| Crystal | Space group | System | Theory | Average volume per atom [Å3/atom] | experiment |
|---|---|---|---|---|---|
| rhombohedral Mg₃N₂ | R-3c, rhombohedral | under uniaxial strain of +1% in the [0001] direction | GGA-PBEsol | 12.1 | - |
| orthorhombic GeSi₄C | Imm2, orthorhombic | - | r2SCAN meta-GGA | 16.9 | - |
| BaIrNiCu | R3m | +1.6% biaxial strain in the (0001) plane | mBEEF | 21.3 | - |
| orthorhombic Mg₄Co | Ibam, orthorhombic | - | GGA-PBEsol | 19.3 | - |
| Cs2Te5 | C2/m | - | revTPSS | 42.9 | - |
| CsRb3P2F10 | Pmm2 | - | r2SCAN+D4 | 19.2 | - |
| LuAs₀.₇₅V₀.₂₅O₄ | I4₁/amd, tetragonal | randomly mixed alloy | r2SCAN meta-GGA | 12.6 | - |
| Nb4Ga3Al | Pmm2 | - | r2SCAN+SOC | 16.5 | - |
| hexagonal LiNbO₂ | P6₃/mmc, hexagonal | -2% biaxial strain parallel to (10-10) | SOGGA | 9.0 | unstrained LiNbO2 (P63/mmc): volume 9.66 Å³/atom (diffraction) |
| orthorhombic Zn₅CdGeO₈ | Immm, orthorhombic | - | MACE-MPA-0 (machine-learned potential) | 11.3 | - |
| CaNi2F6 | P-31m | - | r2SCAN+U | 12.7 | - |
| tetragonal V₄GaGe | P4/mmm, tetragonal | -1% biaxial strain parallel to (001) | mBEEF | 13.3 | - |
| tetragonal MgHg₂Be₂S₅ | I-4m2, tetragonal | - | PET-OMat-S (machine-learned potential) | 20.6 | - |
| tetragonal ordered MoGe₁.₅Si₀.₅ | P4mm, tetragonal | - | r2SCAN meta-GGA | 14.6 | - |
| Mn2Rh3Sb | P-3m1 | - | r2SCAN meta-GGA | 15.0 | - |
| tetragonal Ag₄TiTe₄ | I-42m, tetragonal | -1.5% biaxial strain parallel to (110) | HSE06 hybrid DFT | 29.4 | - |
| monoclinic CsBa₂ReO₆ | P2₁/c, monoclinic | - | r2SCAN meta-GGA | 18.2 | - |
| cubic Er₃Ni₆Si₂ | Im-3m, cubic | - | r2SCAN meta-GGA | 14.7 | - |
| cubic CaH₂ | Fm-3m, cubic | +1% biaxial strain parallel to (001) | mBEEF | 14.3 | unstrained CaH2 (Pnma): volume 11.98 Å³/atom (diffraction) |
| orthorhombic AlVO₄ | C222₁, orthorhombic | - | r2SCAN meta-GGA | 20.8 | - |
| orthorhombic Mg₁₄NbSb | Amm2, orthorhombic | - | r2SCAN meta-GGA | 21.9 | - |
| K2InGaF6 | R-3 | - | r2SCAN meta-GGA | 16.9 | - |
| triclinic C₁₃H₁₆AuCl₃N₂ | P-1, triclinic | - | r2SCAN+rVV10 | 10.5 | - |
| CdIn2Te4 | I-42m | - | r2SCAN+SOC | 36.2 | CdIn2Te4 (I-4): volume 34.10 Å³/atom (diffraction) |